First-principles data

According to QSGW, Sr₂AuSb (space group Fm-3m) has a calculated VBM–CBM gap of 1.18 eV.
According to r2SCAN+rVV10, the (010) facet of Ag₂MnCr₂S₆ (space group C2/m) (10.2 Å thick film) has a calculated VBM–CBM gap of 0.54 eV.
At the HISS level, ZrCoZn (space group Cmcm) (uniaxial strain ∥ [001]: -1.6%) shows a calculated VBM–CBM gap of 0.00 eV.
According to SOGGA, YCuTe₂O₈ (space group P-1) has a calculated VBM–CBM gap of 0.00 eV.
At the HSE06 hybrid DFT level, Li₆NBr₃ (space group P-3m1) (at the lattice parameters of Li₆NCl₃) shows a calculated VBM–CBM gap of 3.12 eV.
According to HSE06 hybrid DFT, Cs3SmF6 (space group C2/m) (remark: 4f levels left out) has a calculated VBM–CBM gap of 8.00 eV.
At the HSE06 hybrid DFT level, Ba₂CuO₂Br (space group R-3m) shows a calculated VBM–CBM gap of 3.82 eV.
According to r2SCANh, AgThNTe (space group P4/nmm) has a calculated VBM–CBM gap of 2.19 eV.
According to HSE06 hybrid DFT, grumiplucite (Bi₂HgS₄) (space group C2/m) has a calculated VBM–CBM gap of 1.70 eV. In the lab, it shows a band gap of 1.41 eV (powder, diffuse reflectance).
According to HSE06 hybrid DFT, Ca2GaTcO6 (space group P21/c) has a calculated VBM–CBM gap of 1.12 eV.
According to HSE06 hybrid DFT, Rb₂LiScF₆ (space group Fm-3m) has a calculated VBM–CBM gap of 9.39 eV.
At the r2SCAN meta-GGA level, La₆TiGe₂S₁₄ (space group P3) shows a calculated VBM–CBM gap of 0.77 eV.